crystal; symmetry; case; functional; remark; result; measured
InAs (indium arsenide); P4₂/mnm, tetragonal; -; PET-OMAD-S (machine-learned potential); -; bulk modulus 49 GPa; InAs (F-43m): bulk modulus 57.9 GPa (from measured elastic constants)
amorphous Mo68Ta26Si6; -; -; r2SCAN meta-GGA; "a learned potential made the glass; some cells are partly ordered"; density 11.5 g/cm³; -
corundum-type In₂O₃; -; under uniaxial strain of -1.5% in the [11̄00] direction; EV93; -; mean electron mass 0.19 m_e; unstrained In2O3 (cubic, Ia-3): electron mass 0.3 m_e
PbCdSn₂Se₄ (lead cadmium tin selenide); P2/m, monoclinic; under uniaxial strain of +1.5% in the [100] direction; DFT (PBEsol); -; lowest optical phonon at the zone centre (negative if imaginary) 35.45 cm⁻¹; -
CaCoAuP (calcium cobalt gold phosphide); P4/nmm, tetragonal; -; r2SCAN meta-GGA; -; bulk modulus 86 GPa; -
Y-Ni-Pd-Ga compound Y₂Ni₃PdGa₄; P4̄m2, tetragonal; -; r2SCAN meta-GGA; metallic, and in good metals electrons carry most of the heat; "bulk over shear modulus 3.21; longitudinal sound speed 4.81 km/s; transverse sound speed 2.26 km/s; mean sound speed 2.54 km/s; Debye temperature 297 K; minimum lattice thermal conductivity 0.80 W/(m K)"; -
Y-Sc-Zn compound YSc₂Zn₂; Cmcm, orthorhombic; -; r2SCAN meta-GGA; -; "colour CIELAB (L*) 76; colour CIELAB (a*) 0.00; colour CIELAB (b*) 3; colour CIELAB (C*) 3"; -
ζ′-Au₅Sn; -; -; HSE06 hybrid DFT; -; density of states within about 0.2 eV of the Fermi level 0.221 states/eV per atom; -
C₉H₁₅NO₂; P1, triclinic; -; r²SCAN+rVV10; -; "elastic constant (C11) 19.8 GPa; elastic constant (C12) 3.5 GPa; elastic constant (C13) 13.3 GPa; elastic constant (C22) 27.5 GPa; elastic constant (C23) 4.1 GPa; elastic constant (C33) 22.2 GPa"; -
TbHo₃S₆ (terbium holmium sulfide); P2₁/m, monoclinic; self-trapped hole (STH); r2SCAN meta-GGA; no self-trapped carrier was found; trapping energy 0.00 eV; -
Hf₇SiO₁₆; F4̄3m, cubic; -; r²SCAN, of the electrons alone, at long wavelengths; -; "birefringence 0.000; refractive index 2.140"; -
I4/mmm Pt2Si(112) on F-43m SiGe(110); -; -; r²SCAN+rVV10; -; "shortest distance across 2.33 Å; interface dipole 0.672 eV"; -